How well do first-principles methods describe UB2O6 (C2/c)?

Density. Measurements give 5.1 g/cm³ (calculated from X-ray cell, X-ray diffraction). Calculations give 5.196 g/cm³ with r2SCAN+D3(BJ), 5.01 g/cm³ with r2SCAN+U, 5.27 g/cm³ with r2SCAN+rVV10, 5.03 g/cm³ with r2SCAN meta-GGA, 5.2 g/cm³ with HSE06+D3 and 5.02 g/cm³ with DFT (PBEsol).

Volume. Experiment gives 12.85 Å³/atom (diffraction). Calculations give 12.61 Å³/atom with HSE06+D3, 12.65 Å³/atom with r2SCAN+D4, 13.06 Å³/atom with DFT (PBEsol), 12.63 Å³/atom with r2SCAN+D3(BJ), 12.89 Å³/atom with rVV10, 13.22 Å³/atom with MACE-MPA-0+D3(BJ) (machine-learned potential), 13.03 Å³/atom with r2SCAN meta-GGA, 13.09 Å³/atom with r2SCAN+U, 12.67 Å³/atom with PBEsol+U+D4 and 12.44 Å³/atom with r2SCAN+rVV10.

Formation energy. Measurements give -2543 kJ/mol, or -2.928 eV/atom (formation enthalpy, 298.15 K, reaction calorimetry). Calculations give -2.876 eV/atom with r2SCAN meta-GGA, -2.871 eV/atom with r2SCAN+D3(BJ), -2.846 eV/atom with MACE-MPA-0+D3(BJ) (machine-learned potential), -2.697 eV/atom with DFT (PBEsol), -2.825 eV/atom with HSE06+D3, -2.9 eV/atom with r2SCAN+U, -2.833 eV/atom with rVV10, -2.886 eV/atom with r2SCAN+rVV10 and -2.889 eV/atom with r2SCAN+D4.